Simulation summary

compound, symmetry, case, functional, cell volume per atom [Å3/atom], experiment
Ga2ThBr6, Pnnm, -, r²SCAN+rVV10, 35.5, -
BaTa7O9, P4/mmm, -, r2SCAN meta-GGA, 12.8, -
CrMn4Si2, Ibam, -, r2SCAN meta-GGA, 13.4, -
Ge4SiC5, R3m, -, r²SCAN+rVV10, 12.5, -
Al2Sn4O11, P-1, -, SevenNet-l3i5+D3(BJ) (machine-learned potential), 12.7, -
Li2BeSiTe4, I-4, under 4 GPa, r2SCAN meta-GGA, 25.0, -
CsBe2TiF8, P-1, -, r²SCAN+U, 15.2, -
MnFeIn2O6, Pnma, -, r²SCAN+U, 11.7, -
SrCa2Ag2Ge2, R-3m, -, r2SCAN meta-GGA, 25.4, -
Y6AuZn2, Immm, -, r2SCAN meta-GGA, 26.3, -
GeHfO3, Pm-3m, under 3 GPa, HSE06 hybrid DFT, 13.3, -
RuPtO4, Cmmm, -, r²SCAN+SOC, 10.7, -
SrFe3Si2, P63/mmc, -, r2SCAN meta-GGA, 16.8, -
Ti3Rh2NiGaAl2, Amm2, -, HSE12s, 14.4, -
tetragonal perovskite NaTaO3, -, -, r2SCAN meta-GGA, 11.9, NaTaO3 (Pnma): volume = 11.74 Å³/atom (diffraction)
Sr2In3Sn3, Pmmm, -, r2SCAN meta-GGA, 28.3, -